Computed values

C54 titanium digermanide(110) surface in Fddd, no. 70, 8.6 Å thick film by HSE06 → workfunction 3.90 eV
Ag<sub>2</sub>As<sub>2</sub>O<sub>7</sub> in C2/c, no. 15 by r2SCAN shifted to the HSE06 gap → n<sub>∞</sub> 2.40, high-frequency dielectric constant 5.78, optical constant n at 589 nm 3.96, double refraction at long wavelengths 1.066, birefringence at 589 nm 3.394, direct optical absorption onset E<sub>onset</sub> at 1 μm⁻¹ 2.21 eV
CaMg<sub>2</sub>As<sub>2</sub> (10-11) (P-3m1)/CuGaSe<sub>2</sub> (101) (I-42d) interface by r2SCAN+rVV10 → work of separation 0.621 J/m^2, d<sub>min</sub> (film–substrate) 2.33 Å, interface dipole (ID) -0.817 eV
GeNb3(PO4)6 in R3 by r2SCAN → modulus of rigidity 42.9 GPa, Young's modulus (Y) 105 GPa, negative ratio of transverse to axial strain 0.22, ρ 3.28 g/cm^3, incompressibility K 61.9 GPa, universal anisotropy factor A<sub>U</sub> 1.6
Ca<sub>2</sub>VN<sub>3</sub> in Cmce, no. 64 by r2SCAN → ρ 3.41 g/cm^3
AgAu<sub>6</sub>In in Amm2, no. 38 by r2SCAN → elastic stiffness constant C<sub>44</sub> 22.2 GPa, elastic stiffness constant C<sub>55</sub> 23.7 GPa, elastic stiffness constant C<sub>66</sub> 29.5 GPa
rhombohedral Cs2InBiI6(10-10) slab in R-3, rhombohedral, 5.1-Å-thick slab by HSE06 → computed lowest direct band-gap energy E<sub>dir</sub> 1.657 eV
Ca<sub>3</sub>Pd<sub>2</sub>Zn<sub>2</sub>As<sub>4</sub> in P-3m1, no. 164 by r2SCAN → bulk modulus B<sub>0</sub> 72 GPa
BiZnCl<sub>5</sub> in C2/c, no. 15 by r2SCAN+rVV10 → centre of gravity of the occupied Cl 3p states with respect to the top of the valence band -1.86 eV
Sn2P2S6 in Pc by OFR2 → mean atomic volume 23.2 A^3/atom [lab value: volume = 22.86 Å³/atom (diffraction)]
Ba<sub>2</sub>TaO<sub>4</sub> in I4/mmm, no. 139 by r2SCAN, from the optical spectrum → ω<sub>p</sub>,intra 3.40 eV
K2SrCdSb2 in Pmc21 by r2SCAN+rVV10 → formation energy -0.78 eV per atom
Ba<sub>5</sub>Sc<sub>6</sub>O<sub>14</sub> in Cmc2<sub>1</sub>, no. 36 by r2SCAN (remark: signs depend on the cell's orientation) → electronic contribution to the Pockels coefficient r<sub>42</sub> 0.40 pm/V, electronic contribution to the Pockels coefficient r<sub>13</sub> -0.47 pm/V, electronic contribution to the Pockels coefficient r<sub>51</sub> -0.47 pm/V, electronic contribution to the Pockels coefficient r<sub>23</sub> 0.40 pm/V, electronic contribution to the Pockels coefficient r<sub>33</sub> 0.03 pm/V
Na5AgF6 in C2/m by r2SCAN → energy above the convex hull 14 meV/atom, atomisation energy per atom 3.77 eV per atom, ρ 3.68 g/cm^3
MnVO<sub>4</sub> in C2/m, no. 12 by r2SCAN+U → energy above the convex hull 18 meV/atom, ρ 3.95 g/cm^3
HgFePuO<sub>6</sub> in P-31c, no. 163 by r2SCAN+U → mean atomic volume 13.3 A^3/atom